At the r2SCAN level, MgTi₃Rh₄ [#166] shows a cell volume per atom of 14.7 A^3/atom.

At the r2SCAN level, Ir6GaAl5 [Cmmm] shows a cell volume per atom of 13.5 A^3/atom.

According to PBEsol, Sc₂NiP [#38] has a cell volume per atom of 16.3 A^3/atom.

According to GFN1-xTB (tight binding), In₃AlP₂As₂ [#156] (-3% uniaxial deformation along [11̄00]) has a cell volume per atom of 25.1 A^3/atom.

According to PBEsol, Nb₂IrPt₅ [#139] (-3% uniaxial deformation along [100]) has a cell volume per atom of 15.1 A^3/atom.

According to r2SCAN+SOC, Pd2Si [P4/nmm] has a cell volume per atom of 14.6 A^3/atom. Experiment gives Pd2Si (P-62m) a volume of 13.94 Å³/atom (diffraction).

According to HSE06, PbB2HfSe6 [R-3] has a cell volume per atom of 25.4 A^3/atom.

At the r2SCAN level, NaNiIO6 [P312] shows a cell volume per atom of 12.2 A^3/atom.

At the r2SCAN level, 6H-SiC [#186] (initially P63mc, polymorph 2) shows a cell volume per atom of 10.3 A^3/atom. When it is measured, the volume is 10.36 Å³/atom (6-layer polytype, diffraction).

At the PET-OMAD-S+D3(BJ) (machine-learned potential) level, Sc2Bi2Sb2Se9 [Cm] shows a cell volume per atom of 24.6 A^3/atom.

According to SG4, BaAuIn5 [P4/mmm] has a cell volume per atom of 26.3 A^3/atom.

According to r2SCAN, Cu₃Sn₄ [#164] has a cell volume per atom of 20.3 A^3/atom.

At the SevenNet-l3i5 (machine-learned potential) level, A15 Mo3Ge [Pm-3n] shows a cell volume per atom of 15.3 A^3/atom.

According to PET-OMat-S (machine-learned potential), rock-salt SrSe [#225] has a cell volume per atom of 31.3 A^3/atom. Measurements on it find a volume of 30.23 Å³/atom (diffraction).

According to r2SCAN+rVV10, HfSnTe3 [Pnma] has a cell volume per atom of 32.8 A^3/atom.

According to r2SCAN+rVV10, RuSF [#156] has a cell volume per atom of 15.2 A^3/atom.